Computed values

[HISS] NaBrCl₂ (space group R3̄m) (remark: doubtful: it relaxed to a cell whose proportions differ from the given one's by over 8%): elastic stiffness constant C44 = 1.91 GPa
[SevenNet-0 (machine-learned potential)] SrRuP (space group P4/nmm): elastic stiffness constant C44 = 6.37 GPa, Poisson's ratio (Voigt–Reuss–Hill average) = 0.314, aggregate compressional wave velocity V_P = 3.604 km s⁻¹, transverse acoustic velocity v_T in polycrystalline form = 1.876 km s⁻¹, Debye temperature from elastic wave velocities = 212.9 K
[SevenNet-l3i5 (machine-learned potential)] Ti₄C₂PS (space group P6̄m2): elastic stiffness constant C44 = 131.5 GPa, Poisson's ratio (Voigt–Reuss–Hill average) = 0.259, aggregate compressional wave velocity V_P = 8.103 km s⁻¹, transverse acoustic velocity v_T in polycrystalline form = 4.619 km s⁻¹, Debye temperature from elastic wave velocities = 658.1 K
[PET-OMat-S (machine-learned potential)] HfTaSi₂C₄ (space group P3m1): elastic stiffness constant C44 = 31.36 GPa, Poisson's ratio (Voigt–Reuss–Hill average) = 0.335, aggregate compressional wave velocity V_P = 5.958 km s⁻¹, transverse acoustic velocity v_T in polycrystalline form = 2.966 km s⁻¹, Debye temperature from elastic wave velocities = 423.5 K
[HSEsol] ZnAu₃ (space group Pm3̄m): elastic stiffness constant C44 = 41.06 GPa, Poisson's ratio (Voigt–Reuss–Hill average) = 0.419, aggregate compressional wave velocity V_P = 3.403 km s⁻¹, transverse acoustic velocity v_T in polycrystalline form = 1.267 km s⁻¹, Debye temperature from elastic wave velocities = 169.2 K
[MACE-MPA-0 (machine-learned potential)] Cu9Cd2Ge (space group P4/mmm): elastic stiffness constant C44 = 57.82 GPa, Poisson's ratio (Voigt–Reuss–Hill average) = 0.346, aggregate compressional wave velocity V_P = 4.325 km s⁻¹, transverse acoustic velocity v_T in polycrystalline form = 2.097 km s⁻¹, Debye temperature from elastic wave velocities = 293.5 K
[r²SCAN] MgSnN₂ (space group P3m1): elastic stiffness constant C44 = 53.83 GPa, Poisson's ratio (Voigt–Reuss–Hill average) = 0.288, aggregate compressional wave velocity V_P = 6.490 km s⁻¹, transverse acoustic velocity v_T in polycrystalline form = 3.541 km s⁻¹, Debye temperature from elastic wave velocities = 487.6 K
[rigid-ion Morse (force field)] Ba₂TiSnO₆ (space group P4/mmm): elastic stiffness constant C44 = 111.9 GPa, Poisson's ratio (Voigt–Reuss–Hill average) = 0.257, aggregate compressional wave velocity V_P = 6.493 km s⁻¹, transverse acoustic velocity v_T in polycrystalline form = 3.714 km s⁻¹, Debye temperature from elastic wave velocities = 516.7 K
[PET-OMAD-S (machine-learned potential)] HfZr6N7 (space group I4/mmm): elastic stiffness constant C44 = 97.48 GPa, Poisson's ratio (Voigt–Reuss–Hill average) = 0.265
[r²SCAN] hexagonal LaCl₃: elastic stiffness constant C44 = 26.36 GPa, Poisson's ratio (Voigt–Reuss–Hill average) = 0.278, aggregate compressional wave velocity V_P = 3.988 km s⁻¹, transverse acoustic velocity v_T in polycrystalline form = 2.212 km s⁻¹, Debye temperature from elastic wave velocities = 245.0 K [measured: Debye temperature 118.7 K (calorimetric, from low-temperature heat capacity)]
[MACE-MPA-0 (machine-learned potential)] BaCrPO6 (space group P312): elastic stiffness constant C44 = 31.34 GPa, Poisson's ratio (Voigt–Reuss–Hill average) = 0.339, aggregate compressional wave velocity V_P = 5.950 km s⁻¹, transverse acoustic velocity v_T in polycrystalline form = 2.936 km s⁻¹, Debye temperature from elastic wave velocities = 414.0 K
[GGA-PBEsol] ilmenite-type MgGeO₃: elastic stiffness constant C44 = 85.63 GPa, Poisson's ratio (Voigt–Reuss–Hill average) = 0.264, aggregate compressional wave velocity V_P = 7.947 km s⁻¹, transverse acoustic velocity v_T in polycrystalline form = 4.502 km s⁻¹, Debye temperature from elastic wave velocities = 697.0 K [measured: longitudinal speed of sound 7.97 km/s (ilmenite structure, polycrystal), transverse speed of sound 4.21 km/s (ilmenite structure, polycrystal)]
[PET-OMAD-S (machine-learned potential)] La₂Pd₂SiAs (space group P6̄m2): elastic stiffness constant C44 = 27.77 GPa, Poisson's ratio (Voigt–Reuss–Hill average) = 0.368, aggregate compressional wave velocity V_P = 4.093 km s⁻¹, transverse acoustic velocity v_T in polycrystalline form = 1.871 km s⁻¹, Debye temperature from elastic wave velocities = 225.2 K
[PET-OMAD-S (machine-learned potential)] Al₅P₃Sb₂ (space group I4̄m2): elastic stiffness constant C44 = 44.72 GPa, Poisson's ratio (Voigt–Reuss–Hill average) = 0.292, empirically estimated Vickers hardness = 5.001 GPa, aggregate compressional wave velocity V_P = 5.829 km s⁻¹, transverse acoustic velocity v_T in polycrystalline form = 3.159 km s⁻¹, Debye temperature from elastic wave velocities = 365.9 K
[PET-MAD-S 1.6 (machine-learned potential)] CsRbLi2Se2 (space group P4mm): elastic stiffness constant C44 = 9.77 GPa, Poisson's ratio (Voigt–Reuss–Hill average) = 0.247, aggregate compressional wave velocity V_P = 3.124 km s⁻¹, transverse acoustic velocity v_T in polycrystalline form = 1.812 km s⁻¹, Debye temperature from elastic wave velocities = 197.3 K
[PET-MAD-S 1.6+D3(BJ) (machine-learned potential)] Li₂TiF₆ (space group P3̄1m): elastic stiffness constant C44 = 53.69 GPa, Poisson's ratio (Voigt–Reuss–Hill average) = 0.223, aggregate compressional wave velocity V_P = 6.260 km s⁻¹, transverse acoustic velocity v_T in polycrystalline form = 3.737 km s⁻¹, Debye temperature from elastic wave velocities = 574.2 K
[MACE-MPA-0 (machine-learned potential)] PtCu5Co4 (space group P3m1): elastic stiffness constant C44 = 47.26 GPa, Poisson's ratio (Voigt–Reuss–Hill average) = 0.327, aggregate compressional wave velocity V_P = 4.909 km s⁻¹, transverse acoustic velocity v_T in polycrystalline form = 2.489 km s⁻¹, Debye temperature from elastic wave velocities = 361.5 K
[SevenNet-0 (machine-learned potential)] CaInSeS (space group R3m): elastic stiffness constant C44 = 19.36 GPa, Poisson's ratio (Voigt–Reuss–Hill average) = 0.316, aggregate compressional wave velocity V_P = 3.959 km s⁻¹, transverse acoustic velocity v_T in polycrystalline form = 2.053 km s⁻¹, Debye temperature from elastic wave velocities = 232.5 K
[HSE] Y₂CuGa (space group Fm3̄m): elastic stiffness constant C44 = 46.88 GPa, Poisson's ratio (Voigt–Reuss–Hill average) = 0.247, aggregate compressional wave velocity V_P = 4.668 km s⁻¹, transverse acoustic velocity v_T in polycrystalline form = 2.705 km s⁻¹, Debye temperature from elastic wave velocities = 317.5 K
[PET-MAD-S 1.6 (machine-learned potential)] Li₂PbF₆ (space group P3̄1m): elastic stiffness constant C44 = 48.25 GPa, Poisson's ratio (Voigt–Reuss–Hill average) = 0.250, aggregate compressional wave velocity V_P = 4.476 km s⁻¹, transverse acoustic velocity v_T in polycrystalline form = 2.584 km s⁻¹, Debye temperature from elastic wave velocities = 380.7 K
[PET-OMat-S (machine-learned potential)] GaMg₂Ge (space group R3m): elastic stiffness constant C44 = 9.23 GPa, Poisson's ratio (Voigt–Reuss–Hill average) = 0.417, aggregate compressional wave velocity V_P = 3.788 km s⁻¹, transverse acoustic velocity v_T in polycrystalline form = 1.432 km s⁻¹, Debye temperature from elastic wave velocities = 173.2 K
[HSE] MgCuIn (space group F-43m): elastic stiffness constant C44 = 21.31 GPa, Poisson's ratio (Voigt–Reuss–Hill average) = 0.322, aggregate compressional wave velocity V_P = 4.033 km s⁻¹, transverse acoustic velocity v_T in polycrystalline form = 2.066 km s⁻¹, Debye temperature from elastic wave velocities = 252.1 K
[GGA-PBEsol] Ba₂AgZn₃Sb₄ (space group P4̄m2): elastic stiffness constant C44 = 31.69 GPa, Poisson's ratio (Voigt–Reuss–Hill average) = 0.310
[PET-OMat-S (machine-learned potential)] Ti₃Cu₂Al (space group P4/mmm): elastic stiffness constant C44 = 77.47 GPa, Poisson's ratio (Voigt–Reuss–Hill average) = 0.335, aggregate compressional wave velocity V_P = 5.633 km s⁻¹, transverse acoustic velocity v_T in polycrystalline form = 2.804 km s⁻¹, Debye temperature from elastic wave velocities = 380.0 K
[MACE-MPA-0 (machine-learned potential)] ZrNiSn (space group P6₃mc): elastic stiffness constant C44 = 94.32 GPa, Poisson's ratio (Voigt–Reuss–Hill average) = 0.247, aggregate compressional wave velocity V_P = 5.314 km s⁻¹, transverse acoustic velocity v_T in polycrystalline form = 3.082 km s⁻¹, Debye temperature from elastic wave velocities = 384.4 K [measured: ZrNiSn (F-43m): Debye temperature 398 K (from elastic constants, speeds of sound); ZrNiSn (half-Heusler, F-43m): Poisson's ratio 0.249 (polycrystal, hot-pressed)]
[GGA-PBEsol] CrB₃ (space group R3̄m): elastic stiffness constant C44 = 238.0 GPa, Poisson's ratio (Voigt–Reuss–Hill average) = 0.226, aggregate compressional wave velocity V_P = 10.59 km s⁻¹, transverse acoustic velocity v_T in polycrystalline form = 6.297 km s⁻¹, Debye temperature from elastic wave velocities = 1048 K
[PET-OMat-S (machine-learned potential)] Co₃AgRu₃ (space group I4mm): elastic stiffness constant C44 = 104.7 GPa, Poisson's ratio (Voigt–Reuss–Hill average) = 0.296, aggregate compressional wave velocity V_P = 5.294 km s⁻¹, transverse acoustic velocity v_T in polycrystalline form = 2.851 km s⁻¹, Debye temperature from elastic wave velocities = 401.1 K
[MACE-MPA-0 (machine-learned potential)] GdSiO (space group R3̄m): elastic stiffness constant C44 = 68.39 GPa, Poisson's ratio (Voigt–Reuss–Hill average) = 0.261, aggregate compressional wave velocity V_P = 5.718 km s⁻¹, transverse acoustic velocity v_T in polycrystalline form = 3.251 km s⁻¹, Debye temperature from elastic wave velocities = 412.4 K
[GGA-PBEsol] FeNi₃S₄ (space group P4̄3m): elastic stiffness constant C44 = 23.08 GPa, largest single-site spin moment (m_max) = 0.666 μ_B, MAE (positive for easy axis) = 0.000 meV per atom, volumetric magnetocrystalline anisotropy K_mc (positive for easy axis, negative for easy plane) = 0.000 MJ/m³, orbital magnetic moment of the most magnetic element = -0.006 μ_B, Poisson's ratio (Voigt–Reuss–Hill average) = 0.278
[PET-MAD-S 1.6 (machine-learned potential)] KNa₂P (space group R3m): elastic stiffness constant C44 = 4.77 GPa, Poisson's ratio (Voigt–Reuss–Hill average) = 0.239, aggregate compressional wave velocity V_P = 4.357 km s⁻¹, transverse acoustic velocity v_T in polycrystalline form = 2.550 km s⁻¹, Debye temperature from elastic wave velocities = 268.7 K
[MACE-MPA-0 (machine-learned potential)] UCuSb (space group P6₃/mmc) (remark: doubtful: the cell is unstable against strain in DFT): elastic stiffness constant C44 = 55.84 GPa, Poisson's ratio (Voigt–Reuss–Hill average) = 0.362
[SevenNet-l3i5 (machine-learned potential)] Fe2Ni3Pd (space group P4/mmm): elastic stiffness constant C44 = 93.73 GPa, Poisson's ratio (Voigt–Reuss–Hill average) = 0.347, aggregate compressional wave velocity V_P = 5.634 km s⁻¹, transverse acoustic velocity v_T in polycrystalline form = 2.724 km s⁻¹, Debye temperature from elastic wave velocities = 398.6 K